Simulation summary

hybrid DFT (HSE06) run on In0.75Ga0.25TaO4 (space group P2/c, no. 13), chemically disordered alloy finished: theoretical energy gap including spin-orbit interaction = 5.28 eV, theoretical minimum direct band gap = 5.58 eV, theoretical bandgap bowing coefficient b = 0.08 eV
hybrid DFT (HSE06) run on GaAl3N4 (space group Pm), Ga vacancy finished: (-3/-2) thermodynamic transition level above the valence band edge = 3.03 eV, (-3/-2) thermodynamic transition level below the conduction band edge = 1.90 eV
SOGGA run on RhCo4 (space group I4/m) finished: theoretical bandgap = 0.00 eV
r2SCAN+U run on CeCu3Cr4O12 (space group Im-3) finished: theoretical bandgap = 0.00 eV
DFT (r2SCAN) run on hexagonal CrCoIr6 (space group P-6m2, no. 187) finished: real part ε1 of the complex permittivity for 633 nm light = 0.01, ε2 at 633 nm = 43
r2SCAN0 run on triclinic C18H10Cl2O2S2 (space group P-1, no. 2) finished: theoretical bandgap = 2.84 eV; vs expt.: optical gap = 2.08 eV (295 K, optical spectroscopy)
r2SCAN+rVV10 run on I4/mmm Hf3Te2(001) on I4/mcm Ta2Si(211) finished: work of separation = 0.96 J m-2, shortest distance across the interface = 2.65 Å, Φ(Hf3Te2) − Φ(Ta2Si) = -0.41 eV
PET-MAD-S 1.6 (machine-learned potential) run on monoclinic Mg2NiN2 (space group C2/m, no. 12), +3% biaxial (001) strain at constant perpendicular cell length finished: lowest Γ-point phonon frequency excluding acoustic modes (imaginary reported as negative) = 133.7 cm⁻¹
PET-MAD-S 1.6 (machine-learned potential) run on RaSrMgMoO6 (space group F-43m) finished: atomic volume = 13.0 Å³/atom
DFT (r2SCAN) run on PbTi3O7 (space group P21/m) finished: ν of the strongest IR band = 411 cm⁻¹, maximum IR mode intensity = 2836 km/mol, total integrated IR intensity = 20931 km/mol, highest polar LO phonon frequency = 906 cm⁻¹
DFT (r2SCAN) run on La2Rh5As2 (space group P4/mmm) finished: absorptive part of the interband relative permittivity at 0.5 eV = 43, absorptive part of the interband relative permittivity at 0.75 eV = 60, absorptive part of the interband relative permittivity at 1 eV = 51, absorptive part of the interband relative permittivity at 1.25 eV = 44, absorptive part of the interband relative permittivity at 1.5 eV = 29, absorptive part of the interband relative permittivity at 2 eV = 17
DFT (r2SCAN) run on orthorhombic La2Ag4In5 (space group Immm, no. 71) finished: electron occupation of the 5d subshell per lanthanum atom = 2.2, barycentre of the filled part of the La 5d band referenced to the Fermi energy = -2.08 eV, electron occupation of the 4f subshell per lanthanum atom = 0.1, barycentre of the filled part of the La 4f band referenced to the Fermi energy = -1.56 eV, electron occupation of the 4d subshell per silver atom = 9.7, barycentre of the filled part of the Ag 4d band referenced to the Fermi energy = -5.27 eV
DFT (LDA) run on hexagonal SrRh6Sb3As (space group P-6m2, no. 187), ruthenium atom occupying a rhodium lattice site (RuRh) (11-fold site), site fraction 1/18 (remark: doubtful: it includes the strain energy of another functional's geometry) finished: substitution energy = 0.59 eV
DFT (r2SCAN) run on Nb2CAs MAX phase (space group P63/mmc, no. 194), neutral niobium vacancy (VNb), in the niobium-rich limit finished: unrelaxed defect formation energy = 3.50 eV, change in net magnetic moment = 0.0 μB
DFT (r2SCAN) run on tetragonal KMnP (space group P4/nmm, no. 129) finished: m* of holes parallel to the (001) plane = 0.57 mₑ
DFT (r2SCAN) run on monoclinic Ba2CuF7 (space group C2/c, no. 15) finished: hole effective mass mh* at 13° from the (100) normal = 15 mₑ, effective hole mass parallel to b = 23 mₑ, hole effective mass mh* at 13° from [001] = 43 mₑ
DFT (r2SCAN) run on hexagonal Al4SiC4 finished: isotropic average of the static dielectric tensor = 14.4, average polar optical phonon (POP) energy = 90 meV, average phonon energy ⟨ħω⟩ = 62 meV
DFT (r2SCAN) run on MgPt2In3 (space group Pmc21) finished: atomic volume = 19.9 Å³/atom
DFT (r2SCAN) run on orthorhombic SrPF (space group Cmcm, no. 63) finished: mean Bader effective charge QB of Sr = 1.60 e, mean Bader effective charge QB of P = -0.74 e, mean Bader effective charge QB of F = -0.87 e
r2SCAN+rVV10 run on monoclinic Y6SiAs2Te3 (space group C2/m, no. 12) finished: total DOS at the Fermi energy calculated with SOC = 0.33 per eV per atom
DFT (r2SCAN) run on orthorhombic AcTiAsO2 (space group Cmcm, no. 63) finished: 1D u_rms(Ac) at 0 K = 0.028 Å, 1D u_rms(Ti) at 0 K = 0.049 Å, 1D u_rms(As) at 0 K = 0.039 Å, 1D u_rms(O) at 0 K = 0.056 Å
DFT (r2SCAN) run on cubic Nb6MoSn (space group Pm-3, no. 200) finished: spectral reflectance R(λ) at 450 nm = 59 %, spectral reflectance R(λ) at 550 nm = 62 %, spectral reflectance R(λ) at 633 nm = 64 %, spectral reflectance R(λ) at 650 nm = 65 %
r2SCAN+rVV10 run on orthorhombic FeC6N2H4Br2 (space group Pmc21, no. 26) finished: dE_g/dP = -74.9 meV/GPa, theoretical slope of Eg versus the natural logarithm of volume = 1.08 eV, theoretical hydrostatic deformation potential of the lowest direct gap (dE/d ln V) = 0.67 eV, logarithmic derivative of the magnetic moment with respect to volume = 0.01, K = 14.4 GPa
optB88-vdW run on α-TiCr2 finished: DOS near EF (about ±0.2 eV) = 0.579 states/eV per atom
Eliashberg theory (on r2SCAN's linear response, with PBEsol's spin-orbit correction) run on WSi (space group P4/nmm) finished: electronic heat capacity coefficient calculated with r2SCAN, after any correction for spin-orbit interaction = 0.88 mJ/(mol K²), r2SCAN superconducting critical temperature from the anisotropic Eliashberg equations with any spin–orbit coupling (SOC) correction applied = 0.0 K, λe-ph = 0.15, Tc from the isotropic Eliashberg equations using r2SCAN with any SOC correction applied = 0.0 K, λep⟨(ħω)²⟩ in r²SCAN, including any correction for spin–orbit coupling = 117 meV², logarithmic average phonon frequency ω_log = 22.8 meV
r2SCAN+U+rVV10 run on Cu3Mg(OH)6Cl2 (space group P-3m1) finished: Curie temperature = 6.7 K, magnetic ordering temperature in the mean-field approximation = 22 K, paramagnetic Curie–Weiss temperature = 22 K, bandwidth of the spin-wave dispersion = 20 meV, spin stiffness D = 5.3 meV Å², exchange stiffness constant Aex = 0.03 pJ/m; vs expt.: Curie temperature = 4.2 K, Curie-Weiss temperature = 20.6 K (haydeeite, single crystal, x about 1 in Cu(4-x)Mgx(OH)6Cl2, Curie-Weiss susceptibility)
PBE0 run on zircon-type ZrSiO4, fluorine–vacancy complex (FO–VSi) (remark: F_O–v_Si can rearrange into a lower defect; the host may rearrange around v_Si(-1); v_Si can rearrange into a lower defect) finished: association energy (positive if bound) for F_O^{+1} + V_Si^{-1} -> (F_O-V_Si)^{0} = 2.45 eV
DFT (r2SCAN) run on orthorhombic BaCuTe2O7 (space group Ama2, no. 40), 600 K finished: median phonon group velocity (heat-carrying modes, minimum-κ direction) = 1.8 km/s, median lifetime of heat-carrying phonons along the direction of lowest thermal conductivity = 12 ps
DFT (r2SCAN) run on cubic Ni3Cu13 (space group Im-3m, no. 229) finished: bulk modulus B0 = 175 GPa
DFT (r2SCAN) run on cubic NaSrRhH6 (space group F-43m, no. 216) finished: E_hull = 0.0 meV per atom, atomisation energy per atom = 3.06 eV per atom, ρ_calc = 3.55 g/cc
DFT (r2SCAN) run on ZnSn(SO4)3 (space group R3c) finished: minimum sulfur–oxygen bond distance d_min = 1.44 Å, minimum tin–oxygen bond distance d_min = 2.04 Å, minimum zinc–oxygen bond distance d_min = 2.04 Å
r2SCAN+U run on monoclinic TlPuO4 (space group P21/c, no. 14) finished: minimum plutonium–oxygen bond distance d_min = 1.82 Å, minimum thallium–oxygen bond distance d_min = 2.75 Å